Calculations on Ag₇CuF₁₂ [R3̄] with r2SCAN meta-GGA yield an energy of formation of -1.28 eV/atom.
With r2SCAN meta-GGA, we obtain for HfIr₂Cu [P4/mmm] a field gradient's asymmetry (Hf) of 0.00, a field gradient Vzz (Cu) of -1.93 ×10²¹ V/m² and a field gradient's asymmetry (Cu) of 0.00.
Calculations on SrGdCuSe3 [Pnma] with r²SCAN+rVV10 yield an elastic constant (C44) of 40.3 GPa, an elastic constant (C55) of 14.7 GPa and an elastic constant (C66) of 31.6 GPa.
With SOGGA, we obtain for Tl₂SnSe₃ [P1̄] a mean electron mass of 0.25 m_e.
With r2SCAN meta-GGA, we obtain for montebrasite (LiAl(PO₄)(OH)) a quadrupole coupling size (H) of 0.254 MHz, a highest NQR line (H) of 0.195 MHz, a field gradient Vzz (P) of -0.88 ×10²¹ V/m² and a field gradient's asymmetry (P) of 0.10.
Calculations on TaMo₃ [Immm] (+1.5% shear strain between [010] and [001]) with MACE-MPA-0 (machine-learned potential) yield a lowest optical phonon at the zone centre (negative if imaginary) of 154.8 cm⁻¹.
Calculations on YZnSn₂ [P4/mmm] with r2SCAN meta-GGA yield a bulk modulus of 66 GPa.
Calculations on Sc3RhAg [Cmcm] with r2SCAN meta-GGA yield a states at the Fermi level per eV per atom of its element (Sc 3d) of 0.63, a states at the Fermi level per eV per atom of its element (Rh 4d) of 0.25 and a states at the Fermi level per eV per atom of its element (Ag 4d) of 0.080.
Calculations on Fe2ZrO5 [Cmcm] with r²SCAN+U yield a highest phonon frequency of 798 cm-1, a highest longitudinal phonon frequency at gamma of 798 cm-1, a mean phonon frequency of 357 cm-1, a Debye temperature of the mean phonon frequency of 685 K, a widest phonon gap of 0 cm-1 and a zero point energy of 66.4 meV/atom.
Calculations on CsOH·3H₂O [P2₁/c] with r²SCAN+rVV10 yield an elastic constant (C11) of 29.4 GPa, an elastic constant (C12) of 18.4 GPa, an elastic constant (C13) of 17.5 GPa, an elastic constant (C22) of 31.4 GPa, an elastic constant (C23) of 19.7 GPa and an elastic constant (C33) of 21.8 GPa.
Calculations on Sr₄PtAu [P4/mmm] with MACE-MPA-0 (machine-learned potential) yield an energy of formation of -0.59 eV/atom.
Calculations on copper(II) molybdate-III with PET-OMat-S (machine-learned potential) (remark: not the ground state) yield a volume of 11.8 Å³/atom. In experiments on CuMoO4 (P-1), the volume is 11.13 Å³/atom (diffraction).
Calculations on C10H4ClNO2S2 [Pnma] with r²SCAN+rVV10 shifted to the HSE06 gap yield a refractive index at 589 nm (along a) of 2.84, a refractive index at 589 nm (along b) of 2.53 and a refractive index at 589 nm (along c) of 2.82.
With r2SCAN meta-GGA, we obtain for Cd₂MnS₃ [P6₃mc] (on the lattice of Cd2ZnS3) a lowest optical phonon at the zone centre (negative if imaginary) of 24.14 cm⁻¹.
With r²SCAN+rVV10 with HSE06 band edges, we obtain for Pr-site Tb in Cs₃Pr₂PmS₆ [C2/m] (remark: 4f levels left out) a transition level above valence band (+2/+1) of 0.12 eV, a transition level below conduction band (+2/+1) of 2.89 eV, a transition level above valence band (+1/0) of 0.19 eV and a transition level below conduction band (+1/0) of 2.81 eV.
With r2SCAN meta-GGA, we obtain for Ge64O [P-43m] a nearest neighbours (Ge–O) of 2.16 Å and a nearest neighbours (Ge–Ge) of 2.44 Å.
Calculations on ZrPo [P6₃/mmc] (+0.5% uniaxial strain along [1-100]) with DFT (PBEsol) yield a lowest optical phonon at the zone centre (negative if imaginary) of 92.86 cm⁻¹.
Calculations on HfTaNbC₃ [P3m1] (+1.2% biaxial strain in the (11-20) plane) with PET-MAD-S 1.6 (machine-learned potential) yield an energy relative to the unstrained cell of 5.099 meV/atom and a mean in-plane stress, positive in tension of 5.786 GPa.
Calculations on the 99Ru Mössbauer effect in VNiRuGa [I4̄m2] with r2SCAN meta-GGA yield an isomer shift against Ru metal (Ru) of -0.17 mm/s, a quadrupole coupling (Ru) of -0.07 mm/s, a field gradient Vzz (Ru) of -0.88 ×10²¹ V/m² and a field gradient's asymmetry (Ru) of 0.00.
Calculations on BaTe2 [I4/mcm] with r²SCAN+rVV10 yield a rms displacement at 298 K (Ba, c) of 0.113 Å, a rms displacement at 298 K (Ba, perpendicular to c) of 0.123 Å, a rms displacement at 298 K (Te, c) of 0.130 Å and a rms displacement at 298 K (Te, perpendicular to c) of 0.129 Å.
With r2SCAN meta-GGA, we obtain for Ag3ZnIn2 [C2/c] a colour CIELAB (L*) of 90, a colour CIELAB (a*) of 0.00, a colour CIELAB (b*) of -1 and a colour CIELAB (C*) of 1.
With r2SCAN meta-GGA, we obtain for Cr₅Pb [Cmmm] (remark: doubtful: it relaxed to a cell whose proportions differ from the given one's by over 8%) a lowest optical phonon at the zone centre (negative if imaginary) of 83.58 cm⁻¹.
With HSE06+D3, we obtain for a sheet of In2SeS [Pmn21] (3 layers) a cleavage energy of 0.20 J/m2.
Calculations on LaV(PO₄)₂ [C2/m] with r²SCAN+U (remark: has imaginary modes; without LO-TO splitting) yield a top optical phonon of 1140 cm-1.